{"formula": "CrB-type calcium monosilicide", "case": "+1.6% equibiaxial strain in (001), other strain components zero", "xc": "PBE+D3", "calculated bandgap [eV]": 0.00}
{"formula": "vacancy-ordered double perovskite cesium hexaiodoplatinate(IV)", "xc": "optB88-vdW", "K_0 [GPa]": 14}
{"formula": "HgBaSiTe4", "sg": "I222, orthorhombic", "xc": "DFT (r2SCAN)", "net magnetization [μB per atom]": 0.00}
{"formula": "ReCaN3", "sg": "C2/c, monoclinic", "xc": "hybrid DFT (HSE06)", "calculated bandgap [eV]": 2.84}
{"formula": "Rh2NiTe4", "sg": "Fd-3m, cubic", "xc": "DFT (PBE)", "volumetric mass density [g/cm³]": 7.90, "formation energy ΔE_cp relative to the most competing phases [meV atom⁻¹]": -6, "cohesive energy of the solid [eV atom⁻¹]": 4.06, "density of states at the Fermi level [per eV per atom]": 0.33}
{"formula": "Nb (columbium)", "case": "(321) face", "xc": "DFT (r2SCAN)", "work function Φ [eV]": 4.08, "experimental value": "Nb (Im-3m): work function 4.02 eV (one particular crystal face)"}
{"formula": "Sr3B2Se6", "sg": "Pnnm", "xc": "r2SCAN+rVV10", "volumetric mass density [g/cm³]": 3.94, "cohesive energy of the solid [eV atom⁻¹]": 4.46}
{"formula": "ZnPbTe2", "sg": "P3m1, trigonal", "xc": "r2SCAN+rVV10", "volumetric mass density [g/cm³]": 6.92, "formation energy ΔE_cp relative to the most competing phases [meV atom⁻¹]": 40, "cohesive energy of the solid [eV atom⁻¹]": 2.92}
{"formula": "PtYAs", "sg": "P63/mmc, hexagonal", "xc": "DFT (PBE)", "net magnetization [μB per atom]": 0.00}
{"formula": "hedenbergite (FeCaSi2O6)", "xc": "r2SCAN+U", "net magnetization [μB per atom]": 0.00}
{"formula": "famatinite-type InGa3P4", "sg": "I-42m", "xc": "DFT (PBEsol)", "remark": "without LO-TO splitting", "ω_max(Γ) [1/cm]": 381}
{"formula": "AlMoTiC", "sg": "P63mc, hexagonal", "xc": "DFT (PBEsol)", "K_0 [GPa]": 176}
{"formula": "CuS2", "sg": "Pa-3", "xc": "revTPSS", "mean density of states in a window of roughly ±0.4 eV centred on E_F [states/eV per atom]": 0.500}
{"formula": "CdMgSe2", "sg": "P3m1, trigonal", "xc": "DFT (PBEsol)", "lowest zone-center optical phonon frequency (negative if imaginary) [1/cm]": 40.50, "directionally averaged lattice thermal conductivity κ_L at 300 K [W m-1 K-1]": 6.607, "lattice thermal conductivity κ_⊥ (normal to c) at 300 K [W m-1 K-1]": 6.921, "κ_ph ∥ c at 300 K [W m-1 K-1]": 5.978, "average κ_L at 300 K (isotopically pure) [W m-1 K-1]": 6.793}
{"formula": "AgMg2", "sg": "Pnma, orthorhombic", "xc": "DFT (PBE)", "net magnetization [μB per atom]": 0.00}
{"formula": "Al2AsSb", "sg": "P-4m2, tetragonal", "xc": "PET-OMat-S (machine-learned potential)", "average volume per atom [Å^3/atom]": 26.8}
{"formula": "Al2Ga4O9", "sg": "C2/m, monoclinic", "xc": "DFT (r2SCAN)", "E_f [eV atom⁻¹]": -2.49}
{"formula": "ZnSe (zinc monoselenide)", "case": "(001) plane strained biaxially by -1.6%", "xc": "PBE+D3", "average volume per atom [Å^3/atom]": 22.4, "experimental value": "unstrained ZnSe (F-43m): volume 22.76 Å³/atom (diffraction)"}
{"formula": "K5NaSe3", "sg": "P-62m", "case": "on the lattice of K5AgSe3", "xc": "DFT (PBEsol)", "effective mass of electrons [m₀]": 0.26}
{"formula": "Co4Fe5Si3", "sg": "P3m1, trigonal", "xc": "DFT (r2SCAN)", "volumetric mass density [g/cm³]": 7.67, "formation energy ΔE_cp relative to the most competing phases [meV atom⁻¹]": 2, "cohesive energy of the solid [eV atom⁻¹]": 5.05, "density of states at the Fermi level [per eV per atom]": 0.24}
{"formula": "Cs3SbO3", "sg": "P63, hexagonal", "xc": "r2SCAN+rVV10", "E_f [eV atom⁻¹]": -1.61}
{"formula": "NbWC", "sg": "R3m, rhombohedral", "xc": "DFT (PBEsol)", "lowest zone-center optical phonon frequency (negative if imaginary) [1/cm]": 161.0}
{"formula": "Sr4ZnCrO10C2", "sg": "C2, monoclinic", "xc": "r2SCAN+U+rVV10", "net magnetization [μB per atom]": 0.00}
{"formula": "B2O3 (diboron trioxide)", "sg": "Pna21, orthorhombic", "xc": "DFT (PBE)", "E_f [eV atom⁻¹]": -2.36, "experimental value": "B2O3 (hexagonal, P3121): formation enthalpy -1272 kJ/mol"}